Task: estimate the r2SCAN meta-GGA result for AgS2Y (P-421m).
Answer: mean LO phonon frequency ωLO 37 meV

Task: estimate the r2SCAN meta-GGA result for As4Ba3Sb2Sr3 (P-62m).
Answer: band gap Eg neglecting spin-orbit coupling (r2SCAN) 0.40 eV

Task: estimate the PBEsol on HSE06 bands with spin–orbit coupling result for AuH2Li (R-3m) (-1.5% uniaxial strain along [0001]).
Answer: isotropic average of the electron mobility at T = 300 K 1424 cm² V⁻¹ s⁻¹, electron mobility parallel to the applied stress at 300 K 400.5 cm² V⁻¹ s⁻¹ and average electron mobility perpendicular to the stress at 300 K 1935 cm² V⁻¹ s⁻¹

Task: estimate the r2SCAN+rVV10 result for a fluorine interstitial defect in Sb5Sc6Te (C2/m).
Answer: E_bind (single F interstitial) 2.76 eV, partial atomic volume of a single added F atom 10.3 Å3 and difference in total cell magnetic moment (with minus without one interstitial F atom) 0.00 Bohr magnetons

Q: What does r2SCAN+rVV10 with HSE06 band edges give for R-3m KLaO2(0001) on P63/mmc MoTe2(0001)?
A: The valence band lineup (KLaO2 measured from MoTe2) is 0.227 eV and the conduction band lineup (KLaO2 measured from MoTe2) is 4.15 eV.

Q: What does r2SCAN+rVV10 give for AlInSe3 (P61)?
A: The formation energy relative to the convex hull is 0.0 meV per atom, the cohesive energy per atom is 3.75 eV per atom and the crystal density is 4.74 g/cc.

Q: What does r2SCAN meta-GGA give for AlPd3Y2 (P63/mmc)?
A: The maximum ρλ over the transport axes is 23.2 ×10⁻¹⁶ Ω m².

Task: estimate the r2SCAN+rVV10 result for Sr2Ca2SbAsO (I4mm).
Answer: average Bader volume per Sr atom 20.8 Å3, average Bader volume per Ca atom 13.4 Å3, average Bader volume per Sb atom 51.4 Å3, average Bader volume per As atom 45.2 Å3 and average Bader volume per O atom 16.2 Å3

Q: What does r2SCAN+rVV10 give for AsBa2BiZn (P21/m) (at 300 K)?
A: The frequency at which the normalised accumulated lattice thermal conductivity for 100 nm crystallites reaches 50% is 36 cm^-1 and the frequency at which the normalised accumulated lattice thermal conductivity for 100 nm crystallites reaches 90% is 79 cm^-1.

Task: estimate the r2SCAN meta-GGA result for Ba2LuTaO6 (Fm-3m).
Answer: formation energy relative to the convex hull 0.0 meV per atom, cohesive energy per atom 6.83 eV per atom, crystal density 8.19 g/cc and formation energy with SOC -3.487 eV per atom

As measured, Sm2Te3 (Pnma) has a density of 7.31 g/cm³ (orthorhombic).
Task: estimate the r2SCAN+rVV10 result for Sm2Te3 (Pnma) (remark: 4f levels left out).
Answer: formation energy relative to the convex hull 0.0 meV per atom, crystal density 7.23 g/cc and formation energy with SOC -1.703 eV per atom

Task: estimate the r2SCAN meta-GGA result for Sm2Pd2In (P4/mbm).
Answer: average Bader volume per Sm atom 18.9 Å3, average Bader volume per Pd atom 24.3 Å3 and average Bader volume per In atom 28.0 Å3

Q: What does r2SCAN+rVV10 give for a-HfSiOx (Hf:Si = 72:28) (remark: a learned potential made the glass)?
A: The harmonic specific heat at 500 K is 0.383 J g⁻¹ K⁻¹ and the harmonic specific heat at 600 K is 0.399 J g⁻¹ K⁻¹.

Task: estimate the HSE06 hybrid DFT result for a native bismuth interstitial in Bi2Mg2Sr (P-3m1) (remark: further charges may be stable).
Answer: (+3/+2) level relative to the valence band maximum 0.22 eV, (+3/+2) level's depth below the conduction band minimum 0.91 eV, (+2/+1) level relative to the valence band maximum 0.34 eV, (+2/+1) level's depth below the conduction band minimum 0.78 eV, (+1/−1) level relative to the valence band maximum 0.74 eV and (+1/−1) level's depth below the conduction band minimum 0.39 eV

Q: What does HISS give for GaO4Ta (Cmmm)?
A: The bulk modulus K is 237 GPa.

Task: estimate the r2SCAN+rVV10 result for Ag3TcCl8 (C222).
Answer: ΔHf -0.80 eV per atom

Task: estimate the r2SCAN+rVV10 result for AgBi2Se3Cl (P21/m).
Answer: highest phonon frequency ω_max 198 cm^-1, ωLO,max at Γ 197 cm^-1, centroid of the phonon DOS 104 cm^-1, first-moment Debye temperature 200 K, largest frequency gap in the phonon band structure 0 cm^-1 and phonon zero-point energy EZP 19.4 meV per atom

Q: What does r2SCAN+rVV10 give for Au3Bi2CsK2 (R-3m)?
A: The dNN(Au–Bi) is 2.76 Å, the K–K nearest-neighbor distance is 3.40 Å and the dNN(Cs–Bi) is 3.99 Å.

Q: What does r2SCAN meta-GGA give for the interchange of one Hf atom and one Sr atom in HfO8Sr6 (Fm-3m) (charge: 0)?
A: The antisite pair formation energy (nearby sites) is 2.45 eV.

Task: estimate the HSE06 hybrid DFT result for BrCs2IO8 (I-4m2) (+1.5% biaxial strain in the (001) plane).
Answer: calculated smallest direct gap 4.645 eV

Task: estimate the r2SCAN meta-GGA result for BaCaNi (P21/m) (+1% uniaxial strain along [100]).
Answer: lowest optical phonon frequency at Γ (imaginary shown as negative) 45.39 cm^-1

Q: What does r2SCAN meta-GGA give for CuGa12Mg3 (P4/mmm)?
A: The bulk modulus K is 62 GPa.

Task: estimate the HSE06 hybrid DFT result for AgCuP4 (P-1).
Answer: calculated Eg (direct) 1.49 eV

Task: estimate the HSE06 hybrid DFT result for lithium incorporated on the gallium sublattice neighboring zinc incorporated on the gallium sublattice in alpha-GaN (remark: the host may rearrange around Li_Ga–Zn_Ga(+1); a lower state of Li_Ga–Zn_Ga(+1) may be missing).
Answer: total magnetic moment in charge state +1 2 Bohr magnetons

When HPd (Fm-3m) is measured, the bulk modulus is 187 GPa (polycrystal, X-ray diffraction in a diamond anvil cell).
Q: What does optB88-vdW give for fcc HPd?
A: The bulk modulus K is 174 GPa.

Q: What does HSE06 hybrid DFT give for O6PdZn4 (C2/m)?
A: The calculated Eg (direct) is 3.06 eV, the calculated band gap with SOC is 2.85 eV, the crystal density is 6.51 g/cc and the energy above the lowest-energy combination of other phases is 128 meV per atom.

Q: What does HSE06 hybrid DFT give for indium incorporated on the zirconium sublattice in monoclinic O2Zr (remark: shallow levels aren't counted)?
A: The min. stable charge state is -1 e.

Task: estimate the r2SCAN meta-GGA result for Y2Ga3Al (Cm).
Answer: 4d-projected local density of states at the Fermi level per eV per yttrium atom 0.92, 4s-projected local density of states at the Fermi level per eV per gallium atom 0.025, 4p-projected local density of states at the Fermi level per eV per gallium atom 0.24 and 3p-projected local density of states at the Fermi level per eV per aluminum atom 0.23

Q: What does r2SCAN with HSE06 band edges give for a fluorine-site vacancy in F3In (R-3c) (in the growth that favours it most)?
A: The formation energy for EF in the middle of the band gap is -0.76 eV.

Task: estimate the r2SCAN with HSE06 band edges result for interstitial H in Zn3Mo2O9 (P21/m).
Answer: number of singly occupied orbitals in the +1 charge state 0.00, number of singly occupied orbitals in the 0 charge state 1 and number of singly occupied orbitals in the -1 charge state 0.00

Task: estimate the r2SCAN meta-GGA result for chalcopyrite NaPN2 (I-42d) (at 600 K).
Answer: κL,a 8.8 W m⁻¹ K⁻¹, κL,b 8.8 W m⁻¹ K⁻¹ and κ_lat (c axis) 8.0 W m⁻¹ K⁻¹

Task: estimate the r2SCAN meta-GGA result for VPt2Al4 (R-3m).
Answer: real part ε1 of the complex permittivity for 633 nm light 3.0 and ε″(633 nm) 9.8